| Crystal | Space group | observed | Functional | Volume [Å³ per atom] |
|---|---|---|---|---|
| cubic Sr-Rh-Pb compound Sr<sub>3</sub>Rh<sub>4</sub>Pb<sub>13</sub> | No. 223 | volume 25.40 Å³/atom (diffraction) | r2SCAN | 26 |